Within HSE06 hybrid DFT, orthorhombic magnesium silicon nitride is found to have a calculated band gap of 5.57 eV. Experimentally, MgSiN2 (Pna21) has a band gap of 5.6 eV (wurtzite-type superstructure, orthorhombic, powder, X-ray absorption and emission spectroscopy).

Within r2SCAN meta-GGA, trigonal barium copper ruthenium oxide (Ba3Cu2RuO9) (P-3m1) is found to have a site moments (Ru) of 0.90 μB.

Within r2SCAN+rVV10, tetragonal YB4(100) on top of orthorhombic YGe3(001) is found to have a work of separation of 2.21 J/m², a shortest distance across of 2.07 Å and a contact potential of -0.33 eV.

Within HSE06 hybrid DFT, Ca3Ga2Si3O12 (Ia-3d) is found to have a calculated band gap of 6.51 eV.